Calculations on Y<sub>2</sub>CoRu<sub>3</sub>P<sub>4</sub> (C222, No. 21) ((001) plane strained biaxially by +2%) with r²SCAN yield a lowest zone-center optical phonon frequency (negative if imaginary) of 90.30 cm^-1. With r²SCAN, we obtain for Au<sub>4</sub>Sn<sub>3</sub> (I-43d, No. 220) an interband ε<sub>2</sub> at 3 eV of 7.9 and an interband ε<sub>2</sub> at 5 eV of 3.5. Calculations on RaYAgSe3 (Cmcm) with r²SCAN+rVV10 yield an E above hull of 0.0 meV/atom, an atomisation energy per atom of 4.67 eV/atom, a calculated density of 6.62 g/cm^3 and an energy of formation including the spin-orbit interaction of -1.783 eV/atom. With r²SCAN, we obtain for Zr4Ga2CN (P-3m1) a Zr 4d partial density of states at the Fermi level per eV per Zr atom of 0.53, a Ga 4s partial density of states at the Fermi level per eV per Ga atom of 0.014, a Ga 4p partial density of states at the Fermi level per eV per Ga atom of 0.15, a C 2p partial density of states at the Fermi level per eV per C atom of 0.032 and a N 2p partial density of states at the Fermi level per eV per N atom of 0.025. With rigid-ion Morse (force field), we obtain for orthorhombic-I zirconium oxide (Pbca, No. 61) ((001) plane strained biaxially by +1.6%) an average volume per atom of 11.6 Å³ per atom. As measured, unstrained ZrO2 (P21/c) has a volume of 11.73 Å³/atom (298 K, diffraction). With r²SCAN, we obtain for Pd<sub>2</sub>Cu<sub>2</sub>Au (C2/m, No. 12) a modulus of elasticity in shear of 41.2 GPa, a modulus of elasticity of 114 GPa, a Poisson's ratio of 0.39, a calculated density of 12.6 g/cm^3, a bulk modulus −V(∂P/∂V) of 168 GPa and a universal anisotropic index of 3.2. With r²SCAN + SOC, we obtain for sodium ditellurite (Na<sub>2</sub>Te<sub>2</sub>O<sub>5</sub>) (C2/c, No. 15) a r2SCAN+SOC band gap of 3.33 eV. Calculations on La<sub>2</sub>Mg<sub>3</sub>Pd<sub>2</sub> (C2/m, No. 12) with r²SCAN yield an E<sub>f</sub> of -0.56 eV/atom. With r²SCAN+rVV10, we obtain for CsBi<sub>2</sub>Cl<sub>7</sub> (Cmmm, No. 65) an E above hull of 47 meV/atom, an atomisation energy per atom of 2.97 eV/atom, a calculated density of 4.13 g/cm^3 and an energy of formation including the spin-orbit interaction of -1.371 eV/atom. Calculations on Cu2MnAlSe4 (I-4) with r²SCAN + SOC yield an orbital magnetic moment of selenium with spins along c of 0.004 Bohr magnetons and an orbital moment μ<sub>L</sub> of Se for spins parallel to the a axis of 0.005 Bohr magnetons. Calculations on ZrCuSi (P-6m2, No. 187) with SCAN yield a density of states within about 0.4 eV of the Fermi energy of 0.491 states/eV per atom. Calculations on SrZnGe (P6<sub>3</sub>/mmc, No. 194) with r²SCAN yield a V<sub>zz</sub> at the Sr nucleus of -0.97 ×10²¹ V/m², an EFG asymmetry (Sr) of 0.00, an absolute value of the nuclear quadrupole coupling constant of strontium of 7.17 MHz, a position of the highest-frequency peak in the strontium NQR spectrum of 1.20 MHz, a V<sub>zz</sub> at the Zn nucleus of 11.2 ×10²¹ V/m² and an EFG asymmetry (Zn) of 0.00.